Calculated properties

- CdSbP in C2: r2SCAN+rVV10 elastic constant (C11) 78.4 GPa, elastic constant (C12) 33.3 GPa, elastic constant (C13) 27.3 GPa, elastic constant (C22) 78.8 GPa, elastic constant (C23) 9.1 GPa, elastic constant (C33) 85.0 GPa
- Sr2AuSi3 in Fddd: DFT (r2SCAN) magnetic moment 0.00 μB per atom
- AgBi2F8 in C2/m: DFT (r2SCAN) electrons per atom (filled shells, Ag 4d) 9.3, band centre from the valence band top (filled shells, Ag 4d) -2.10 eV, electrons per atom (filled shells, Bi 6s) 1.9, band centre from the valence band top (filled shells, Bi 6s) -7.17 eV, electrons per atom (filled shells, Bi 6p) 1.0, band centre from the valence band top (filled shells, Bi 6p) -3.95 eV
- La2AgGa in P4/mmm: DFT (r2SCAN) nearest neighbours (La–Ga) 3.24 Å, nearest neighbours (La–Ag) 3.32 Å
- MoNbCN in P4/mmm: DFT (LDA) density of states within about 0.4 eV of the Fermi level 0.580 states/eV per atom
- RbLiZn3O4 in Cm: r2SCAN shifted to the HSE06 gap refractive index at 589 nm (at 19° from c) 1.88, refractive index at 589 nm (along b) 1.90, refractive index at 589 nm (at 63° from a) 1.92
- CdSe/Al0.8125Ga0.1875Sb on GaSb(110): HSE06 with spin–orbit coupling hole barrier from the first layer into the second -1.289 eV, theoretical first layer's gap 1.389 eV, theoretical second layer's gap 1.359 eV
- Ag2GeO3 (silver metagermanate) in Cmc21: DFT (r2SCAN) (remark: without LO-TO splitting) highest zone-center phonon 797 cm⁻¹
- K2CoCr4O14·2H2O in P-1: hybrid DFT (HSE06) electronic permittivity 3.00, refractive index 1.73, birefringence 0.190, reflectance below the gap 0.072, electronic polarisability 34.6 Å³ per formula unit
- NaLi3(NH2)4 in I-4: DFT (r2SCAN) (remark: signs depend on the cell's orientation) second-harmonic coefficient (d14) 0.17 pm/V, second-harmonic coefficient (d31) 0.10 pm/V
- ordered Sc0.5In0.5N in P4/nmm, under biaxial strain of +0.75% in the (001) plane: DFT-PBEsol theoretical smallest direct gap 0.556 eV
- BaNiCrS3 in Cmcm: DFT (r2SCAN) nearest neighbours (Ni–S) 2.23 Å, nearest neighbours (Cr–S) 2.51 Å, nearest neighbours (Ba–S) 3.11 Å
- Ba2NdBiO6(100) in C2/m, 2 O termination above NdBi, from the bulk band edges: DFT (r2SCAN) (remark: 4f levels left out) surface electron affinity 2.89 eV
- RbKHfO3 in C2/c: DFT (r2SCAN) energy above hull 7 meV/atom, cohesive energy 5.45 eV/atom, density 5.07 g/cm³, formation energy with spin-orbit coupling -2.702 eV/atom
- MnS2 (manganese disulfide) in R-3m, +3.6% biaxial strain parallel to (0001), zero out-of-plane strain: PBEsol+DMFT theoretical band gap 0.81 eV; vs experimental value: unstrained MnS2 (Pa-3): band gap 2.0 eV (approximate value quoted from Zhou et al.)
- m-hafnium oxide, pair made of H in an interstitial position and a substitutional Y impurity at the Hf site: hybrid DFT (HSE06) net spin moment (charge +1) 1 μB, net spin moment (charge 0) 0 μB, net spin moment (charge -2) 0 μB
- GaAl2P3 in Cc: r2SCAN with spin–orbit coupling undoped Seebeck coefficient (900 K) -215 μV/K
- wurtzite AlN in P63mc, Ge substituting for N, 1 in 24: AK13 theoretical widest gap near the Fermi level 3.027 eV, theoretical gap between filled and empty levels 0.000 eV; vs experimental value: undoped AlN (wurtzite, P63mc): band gap 6.2 eV (300 K, direct)
- D88 Zr5Si3: DFT (r2SCAN) states at the Fermi level per eV per atom of its element (Zr 4d) 0.51, states at the Fermi level per eV per atom of its element (Si 3p) 0.067
- B2BrI5 in Pm, at 4 GPa: rVV10 lowest optical phonon at the zone centre (negative if imaginary) 45.56 cm⁻¹
- ScFeGa2 in Cmcm: DFT (r2SCAN) site moments (Sc) -0.12 μB, site moments (Fe) 2.44 μB
- Al2S3 (aluminum sulfide) in C2/m: hybrid DFT (HSE06) theoretical band gap 2.50 eV; vs experimental value: Al2S3 (P61): band gap 4.1 eV
- AgHgPS4 in Pc: DFT (r2SCAN) (remark: signs depend on the cell's orientation) Pockels coefficient (r62) 3.46 pm/V, Pockels coefficient (r51) 3.24 pm/V, Pockels coefficient (r21) 1.98 pm/V, Pockels coefficient (r33) 0.26 pm/V
- CuZrF6 (copper(II) hexafluorozirconate) in P-1: DFT (r2SCAN) elastic constant (C11) 42.1 GPa, elastic constant (C12) -15.5 GPa, elastic constant (C13) 16.4 GPa, elastic constant (C22) 31.6 GPa, elastic constant (C23) 15.7 GPa, elastic constant (C33) 68.9 GPa